Calculated properties

DFT (r2SCAN) run on NiO (#225) finished: volume = 9.0 Å³/atom [experimental value: volume = 9.12 Å³/atom (diffraction)]
BEEF-vdW run on AgNiLa2 (#123) finished: volume = 25.7 Å³/atom